As measured, unstrained SrCl2 (Fm-3m) has a thermal conductivity of 2.11 W/(m K) (ceramic, 300 K, hot-pressed, impure, corrected for 3 vol% TiO2 opacifier), a thermal conductivity of 2.2074 W/(m K) (ceramic, 299.01 K, hot pressed with 3 vol% TiO2, corrected for TiO2 and radiation, radial heat flow) and a thermal conductivity of 2.3 W/(m K) (300 K).
Task: estimate the PBEsol result for fluorite-type strontium chloride (under biaxial strain of -2.4% in the (111) plane).
Answer: minimum optical phonon frequency ω_min at the Γ point (imaginary modes negative) 131.8 cm^-1, mean phonon thermal conductivity κph at a temperature of 300 K 2.897 W/(m·K), lattice thermal conductivity perpendicular to the c axis at 300 K 2.961 W/(m·K), lattice thermal conductivity κL along c at 300 K 2.769 W/(m·K) and average lattice thermal conductivity of the isotopically pure crystal at 300 K 2.917 W/(m·K)